Computed values

Q: What does GGA-PBEsol give for antifluorite Rb₂Se?
A: The volume per atom is 42 Å3/atom.
In experiments on it, the volume is 42.97 Å³/atom (diffraction).

Q: What does r2SCAN+D4 give for LiLa₂BiI₆ [Cm]?
A: The volume per atom is 41 Å3/atom.

Task: estimate the LDA result for In2GaP3 [P-3m1].
Answer: D(E) averaged from about 0.2 eV below to about 0.2 eV above EF 0.490 states/eV per atom

Q: What does r²SCAN give for Mg₂OsH₆ [Fm3̄m]?
A: The density ρ is 5.55 g cm⁻³, the formation energy with respect to competing phases is -122 meV per atom and the cohesive energy Ec is 3.24 eV per atom.

Q: What does r²SCAN give for Y6RuI10 [P-1]?
A: The r2SCAN high-frequency relative permittivity is 7.13.

Q: What does r2SCAN+U give for Cs4Co3FeO8 [Cm]?
A: The maximum atomic magnetic moment μ_max is 3.63 μ_B, the magnetic polarization J is 0.00 T and the energy by which FM order is favored over the best competing order is -198 meV per magnetic atom.

Task: estimate the MACE-MPA-0 (machine-learned potential) result for chalcopyrite-type LiPN₂ (+2% uniaxial strain parallel to [100]).
Answer: strain energy per atom 2.184 meV per atom and stress along the uniaxial loading direction (positive for tension) 3.761 GPa

Q: What does r²SCAN give for fluorite-type PtSn2 [Fm-3m] (-3% uniaxial strain along [111])?
A: The volume per atom is 23 Å3/atom.
Measurements on unstrained PtSn2 (Fm-3m) find a volume of 22.19 Å³/atom (diffraction).

Q: What does HSE give for NaAgGa₂O₄ [I4̄]?
A: The calculated lowest direct bandgap is 2.90 eV.

Q: What does HSE06@PBE give for LuTaO4 [P-4m2] (at 5 GPa)?
A: The calculated lowest direct band-gap energy E_dir is 4.951 eV.

Q: What does GGA-PBEsol give for cubic CdF₂ (at a pressure of 2.5 GPa)?
A: The B0 is 122 GPa.
As measured, CdF2 (Fm-3m) at ambient pressure has a bulk modulus of 106 GPa.

Q: What does GGA-PBEsol give for Mn₂TlS₂ [I4/mmm]?
A: The D(E) averaged from about 0.2 eV below to about 0.2 eV above EF is 0.825 states/eV per atom, the spin polarization near EF is -36.52 % and the highest spin magnetic moment among all atomic sites is 0.665 μ_B.